First-principles data

According to r2SCAN shifted to the HSE06 gap, Na2LiNpO4 [P2/m] has an onset of direct absorption at 1 per μm of 3.37 eV, a calculated onset above band gap of 0.04 eV, an onset of direct absorption at 10 per μm of 3.37 eV, a direct absorption at 589 nm of 0.00 per μm and an efficiency of an ideal solar cell 0.5 μm thick by direct absorption of 1.8 %.
At the r²SCAN level, LaRh3 on a SiGe(110) substrate shows an interface energy of -1.13 J/m².
At the r²SCAN level, cubic Fr2NaSbF6 [Fm-3m, cubic] shows a mean electron mass of 3.70 electron masses.
At the GGA-PBEsol level, tetragonal ordered Hf2.5Ti0.5Si2 [P4/m, tetragonal] shows a calculated band gap of 0.00 eV.
According to r²SCAN, monoclinic Zr5Bi2 [C2/c, monoclinic] has an interband ε2 (0.5 eV) of 70, an interband ε2 (0.75 eV) of 46, an interband ε2 (1 eV) of 36, an interband ε2 (1.25 eV) of 29, an interband ε2 (1.5 eV) of 26 and an interband ε2 (2 eV) of 22.
At the GFN1-xTB (tight binding) level, 3R-NbSe2 [R3m] (+1% biaxial strain in the (0001) plane, other dimensions held) (remark: doubtful: it relaxed to a cell whose proportions differ from the given one's by over 8%) shows a calculated band gap of 0.00 eV. Measurements on unstrained NbSe2 (P63/mmc) find a band gap of 0 eV (a metal, no gap).
At the MACE-MPA-0+D3(BJ) (machine-learned potential) level, monoclinic Mo3SSe5 [Cm, monoclinic] (+0.75% biaxial strain in the (001) plane) shows an energy relative to the unstrained cell of 0.964 meV/atom and a mean in-plane stress, positive in tension of 1.021 GPa.
According to PET-OMat-S (machine-learned potential), hexagonal NiRh5 [P-6m2, hexagonal] has a shear modulus (Hill average) of 83.81 GPa, a Young's modulus (Hill average) of 224.0 GPa, an elastic constant C11 of 379.0 GPa, an elastic constant C12 of 155.7 GPa, an elastic constant C13 of 151.4 GPa and an elastic constant C33 of 375.2 GPa.
At the HSE03 level, the (100) surface of CoNi [Pnma] (8.5 Å film) shows a density of states within about 0.2 eV of the Fermi level of 0.357 states/eV per atom, a spin polarisation near the Fermi level of -26.63 % and a largest spin moment on one atom of 2.229 μB.
At the r2SCAN with HSE06's shift level, Hf0.78Mg0.22O1.78 glass (remark: a learned potential made the glass) shows a calculated Tauc gap of 5.583 eV and a refractive index at 633 nm of 2.037.
At the MACE-MPA-0 (machine-learned potential) level, rhombohedral CdMn2TiO6 [R3, rhombohedral] shows a lowest optical phonon at the zone centre (negative if imaginary) of 112.8 cm⁻¹.
At the r²SCAN level, monoclinic Ba3PbO4 [C2/m, monoclinic] shows an energy of formation of -2.41 eV per atom.
According to r2SCAN+U shifted to the HSE06 gap, CaCr2O4 spinel has an onset of direct absorption at 10 per μm of 4.94 eV, a direct absorption at 589 nm of 0.00 per μm and an efficiency of an ideal solar cell 0.5 μm thick by direct absorption of 0.0 %.
At the r²SCAN level, orthorhombic HfMn2B4 [Immm, orthorhombic] shows a density of 8.53 g/cm³, an energy above competing phases of 97 meV/atom, a cohesive energy of 6.00 eV/atom and a states at Fermi level of 0.27 per eV per atom.
At the LDA level, La2Pd4Pt2In [C2/m] shows a calculated band gap of 0.00 eV.
At the r²SCAN level, BeB2C2 [Pmmn] shows a density of 2.33 g/cm³, an energy above competing phases of 12 meV/atom and a cohesive energy of 6.43 eV/atom.